As measured, LaFe4P12 (Im-3) has a bulk modulus of 150 GPa (powder, high-pressure synchrotron XRD). r2SCAN meta-GGA gives filled skutterudite LaFe4P12 a dω/dP of the highest-frequency phonon of 4.3 cm-1/GPa, a Grüneisen constant of the highest-frequency vibration of 1.66, a smallest Gruneisen parameter of phonon modes at 50 cm-1 and above of 0.57 and a bulk modulus of 163 GPa.
r2SCAN meta-GGA predicts that TbScGe (I4/mmm) has a dω/dP of the highest-frequency phonon of 3.0 cm-1/GPa, a Grüneisen constant of the highest-frequency vibration of 0.89, a smallest Gruneisen parameter of phonon modes at 50 cm-1 and above of 0.89 and a bulk modulus of 76 GPa.
r2SCAN meta-GGA gives the indium aluminum phosphide InAlP2 (I-42d) a dω/dP of the highest-frequency phonon of 8.5 cm-1/GPa, a Grüneisen constant of the highest-frequency vibration of 1.53, a smallest Gruneisen parameter of phonon modes at 50 cm-1 and above of -0.9 and a bulk modulus of 79 GPa.
r2SCAN meta-GGA gives WFeB (Pnma) a dω/dP of the highest-frequency phonon of 3.5 cm-1/GPa, a Grüneisen constant of the highest-frequency vibration of 1.76, a smallest Gruneisen parameter of phonon modes at 50 cm-1 and above of 1.04 and a bulk modulus of 284 GPa.
r2SCAN meta-GGA gives the hafnium cobalt silicide HfCo2Si2 (I4/mmm) a dω/dP of the highest-frequency phonon of 4.5 cm-1/GPa, a Grüneisen constant of the highest-frequency vibration of 1.75, a smallest Gruneisen parameter of phonon modes at 50 cm-1 and above of 1.19 and a bulk modulus of 206 GPa.
r2SCAN+U gives Rb3CrF7 (P4/mbm) a dω/dP of the highest-frequency phonon of 6.8 cm-1/GPa, a Grüneisen constant of the highest-frequency vibration of 0.31, a smallest Gruneisen parameter of phonon modes at 50 cm-1 and above of 0.22 and a bulk modulus of 29 GPa.
r2SCAN meta-GGA predicts that intermetallic ScGa (Cmcm) has a dω/dP of the highest-frequency phonon of 5.0 cm-1/GPa, a Grüneisen constant of the highest-frequency vibration of 1.69, a smallest Gruneisen parameter of phonon modes at 50 cm-1 and above of 0.9 and a bulk modulus of 82 GPa.
r2SCAN meta-GGA predicts that Sr3Ir4Sn4 (I-43m) has a dω/dP of the highest-frequency phonon of 5.7 cm-1/GPa, a Grüneisen constant of the highest-frequency vibration of 2.50, a smallest Gruneisen parameter of phonon modes at 50 cm-1 and above of -0.4 and a bulk modulus of 103 GPa.
r2SCAN meta-GGA gives intermetallic TaSn2 (Fddd) (remark: In frozen waves, with the same functional and other k-points, the mode nearest to the one at 37 cm⁻¹ lies at 51, so that frequency is doubtful) a dω/dP of the highest-frequency phonon of 3.5 cm-1/GPa, a Grüneisen constant of the highest-frequency vibration of 1.86, a smallest Gruneisen parameter of phonon modes at 50 cm-1 and above of 0.8 and a bulk modulus of 111 GPa.
r2SCAN meta-GGA predicts that CuMoO3F2 (P21/m) has a dω/dP of the highest-frequency phonon of 4.5 cm-1/GPa, a Grüneisen constant of the highest-frequency vibration of 0.33, a smallest Gruneisen parameter of phonon modes at 50 cm-1 and above of -0.51 and a bulk modulus of 73 GPa.
r2SCAN meta-GGA gives HoRh3B (Pm-3m) a dω/dP of the highest-frequency phonon of 6.0 cm-1/GPa, a Grüneisen constant of the highest-frequency vibration of 2.27, a smallest Gruneisen parameter of phonon modes at 50 cm-1 and above of 1.5 and a bulk modulus of 200 GPa.
r2SCAN+rVV10 gives C12H16CoN2O8 (Imm2) a dω/dP of the highest-frequency phonon of -9.7 cm-1/GPa, a Grüneisen constant of the highest-frequency vibration of -0.09 and a bulk modulus of 32 GPa.
r2SCAN meta-GGA gives intermetallic BaIn2 (Imma) a dω/dP of the highest-frequency phonon of 5.8 cm-1/GPa, a Grüneisen constant of the highest-frequency vibration of 1.40, a smallest Gruneisen parameter of phonon modes at 50 cm-1 and above of 0.9 and a bulk modulus of 34 GPa.
r2SCAN meta-GGA predicts that yttrium palladium borocarbide (YPd2B2C) (I4/mmm) has a dω/dP of the highest-frequency phonon of 6.3 cm-1/GPa, a Grüneisen constant of the highest-frequency vibration of 0.85, a smallest Gruneisen parameter of phonon modes at 50 cm-1 and above of 0.85 and a bulk modulus of 183 GPa.
r2SCAN+U predicts that Ba2CoO4 (Pnma) has a dω/dP of the highest-frequency phonon of 7.7 cm-1/GPa, a Grüneisen constant of the highest-frequency vibration of 0.69, a smallest Gruneisen parameter of phonon modes at 50 cm-1 and above of -0.07 and a bulk modulus of 65 GPa.
r2SCAN meta-GGA gives Ba2Mn3As2O2 (I4/mmm) a dω/dP of the highest-frequency phonon of 7.7 cm-1/GPa, a Grüneisen constant of the highest-frequency vibration of 1.22 and a bulk modulus of 63 GPa.
r2SCAN meta-GGA predicts that BaBeF4 (Pnma) has a dω/dP of the highest-frequency phonon of 6.1 cm-1/GPa, a Grüneisen constant of the highest-frequency vibration of 0.39, a smallest Gruneisen parameter of phonon modes at 50 cm-1 and above of 0.28 and a bulk modulus of 60 GPa.
r2SCAN meta-GGA predicts that D023-ZrGa3 has a dω/dP of the highest-frequency phonon of 3.8 cm-1/GPa, a Grüneisen constant of the highest-frequency vibration of 1.68, a smallest Gruneisen parameter of phonon modes at 50 cm-1 and above of 1.5 and a bulk modulus of 108 GPa.
r2SCAN meta-GGA predicts that the hafnium antimonide HfSb (P213) has a dω/dP of the highest-frequency phonon of 3.1 cm-1/GPa, a Grüneisen constant of the highest-frequency vibration of 1.86, a smallest Gruneisen parameter of phonon modes at 50 cm-1 and above of 1.0 and a bulk modulus of 117 GPa.
r2SCAN meta-GGA gives clinohedrite (CaZnSiO4·H2O) a dω/dP of the highest-frequency phonon of -14.0 cm-1/GPa, a Grüneisen constant of the highest-frequency vibration of -0.40, a smallest Gruneisen parameter of phonon modes at 50 cm-1 and above of -1.5 and a bulk modulus of 95 GPa.
r2SCAN+rVV10 predicts that thulium monobismuthide (TmBi) (Fm-3m) has a dω/dP of the highest-frequency phonon of 3.9 cm-1/GPa, a Grüneisen constant of the highest-frequency vibration of 2.10, a smallest Gruneisen parameter of phonon modes at 50 cm-1 and above of 2.1 and a bulk modulus of 63 GPa.
r2SCAN meta-GGA gives Ag3Sn2Si3P6 (I-43m) a dω/dP of the highest-frequency phonon of 6.2 cm-1/GPa, a Grüneisen constant of the highest-frequency vibration of 1.00, a smallest Gruneisen parameter of phonon modes at 50 cm-1 and above of -0.2 and a bulk modulus of 76 GPa.
r2SCAN meta-GGA gives double perovskite Sr2HoNbO6 a dω/dP of the highest-frequency phonon of 5.6 cm-1/GPa, a Grüneisen constant of the highest-frequency vibration of 1.08, a smallest Gruneisen parameter of phonon modes at 50 cm-1 and above of 0.37 and a bulk modulus of 151 GPa.
r2SCAN meta-GGA predicts that MgHg2 (I4/mmm) has a dω/dP of the highest-frequency phonon of 6.0 cm-1/GPa, a Grüneisen constant of the highest-frequency vibration of 1.40, a smallest Gruneisen parameter of phonon modes at 50 cm-1 and above of 1.4 and a bulk modulus of 48 GPa.
r2SCAN+rVV10 gives defect chalcopyrite zinc aluminum telluride a dω/dP of the highest-frequency phonon of 7.7 cm-1/GPa, a Grüneisen constant of the highest-frequency vibration of 0.88, a smallest Gruneisen parameter of phonon modes at 50 cm-1 and above of -0.1 and a bulk modulus of 37 GPa.